| compound | cell volume [Å³], experimental |
|---|---|
| Li5TlO4 (P42/nmc, Z = 8, diffraction) | 827.6 |